First ionization energy
- tellurium: 9.01 eV
- neptunium: 6.27 eV